With LDA, we obtain for B2NP in Pmc2_1, #26 (+1.2% biaxial strain in the (001) plane) an average volume per atom of 8.6 Å3/atom.
With PET-MAD-S 1.6 (machine-learned potential), we obtain for ordered In0.5Al0.5P0.75As0.25 in P-4m2, #115 (+3% uniaxial strain along [110]) an average volume per atom of 23.8 Å3/atom.
Calculations on MgTeO4 in P2_1/c, #14 with r2SCAN yield an average volume per atom of 11.2 Å3/atom.
Calculations on La2Au3In5 in Cmc21 with r2SCAN yield an average volume per atom of 24.0 Å3/atom.
With r2SCAN, we obtain for Ba2Hf2Si3O12 in P2_12_12_1, #19 an average volume per atom of 14.0 Å3/atom.
Calculations on Ca2LaNbO6 in R3, #146 (at 16 GPa) with CHGNet 0.3.0 (machine-learned potential) yield an average volume per atom of 13.1 Å3/atom.
With r2SCAN, we obtain for ScHf2Zr7 in Immm, #71 an average volume per atom of 23.1 Å3/atom.
Calculations on ordered Ta3Al0.5Ga0.5 in Amm2, #38 (1 + 1 superlattice) with rSCAN yield an average volume per atom of 17.2 Å3/atom.
Calculations on WO2 in P6_3/mmc, #194 with r2SCAN+U yield an average volume per atom of 12.0 Å3/atom. Experiment gives WO2 (P21/c) a volume of 11.09 Å³/atom (diffraction).
With r2SCAN, we obtain for ordered Rb0.4Na0.6LuO2 in R-3m, #166 an average volume per atom of 14.4 Å3/atom.
Calculations on H6NiO3F3 in R3m, #160 with vdW-DF-C09 yield an average volume per atom of 7.8 Å3/atom.
With r2SCAN+U, we obtain for Fr2KVF6 in R-3m, #166 an average volume per atom of 19.1 Å3/atom.
With PBEsol, we obtain for Mg2Si2PSbAs2 in C2 an average volume per atom of 24.0 Å3/atom.
Calculations on YBi3O4Se2 in Amm2, #38 with HSE03+SOC yield an average volume per atom of 18.3 Å3/atom.
Calculations on CsNa2GaF6 in R3, #146 with r2SCAN yield an average volume per atom of 15.6 Å3/atom.
With PBEsol, we obtain for Ni6BSn2 in Fm-3m, #225 an average volume per atom of 11.8 Å3/atom.
With r2SCAN+SOC, we obtain for V2Pt3Zn in P4/mmm, #123 (+0.75% uniaxial strain along [001]) an average volume per atom of 14.1 Å3/atom.
Calculations on hcp Pd in P6_3/mmc, #194 with PBEsol yield an average volume per atom of 14.7 Å3/atom. Measurements on Pd (Fm-3m) find a volume of 14.75 Å³/atom (diffraction).
Calculations on Ru2O3 in R-3c, #167 with LDA yield an average volume per atom of 10.1 Å3/atom.
Calculations on Mn12N5 in P-31m, #162 with r2SCAN yield an average volume per atom of 11.5 Å3/atom.
Calculations on Ti6AuBi in Pm-3, #200 with r2SCAN yield an average volume per atom of 17.5 Å3/atom.
Calculations on Ru3PdAl4 in Pmmm with r2SCAN yield an average volume per atom of 13.4 Å3/atom.
Calculations on Ti2Cd2B3 in P-3m1, #164 with r2SCAN+rVV10 yield an average volume per atom of 12.5 Å3/atom.
With r2SCAN+U, we obtain for CrHfSbO6 in P-31c an average volume per atom of 11.3 Å3/atom.
With r2SCAN, we obtain for Na3MnPu2S6 in C2/m, #12 an average volume per atom of 22.2 Å3/atom.
With r2SCAN+rVV10, we obtain for C7H14F3O3STe2 in P-1 an average volume per atom of 10.7 Å3/atom.
Calculations on V3Zn6Al2Ga in C2/m (at 4 GPa) with BEEF-vdW yield an average volume per atom of 13.8 Å3/atom.
Calculations on Nb5Mo in Cmmm, #65 with PBEsol yield an average volume per atom of 17.1 Å3/atom.
Calculations on ordered Hg0.2Zn0.8S in I-4, #82 with r2SCAN yield an average volume per atom of 20.7 Å3/atom.
With r2SCAN, we obtain for ScZnAl in P6_3/mmc, #194 an average volume per atom of 17.7 Å3/atom.
With r2SCAN, we obtain for Ca2CuHfSe5 in Cmc2_1, #36 an average volume per atom of 23.2 Å3/atom.
With PBEsol, we obtain for SrCaPt3Zn in R3m, #160 (+0.75% uniaxial strain along [1-100]) an average volume per atom of 18.7 Å3/atom.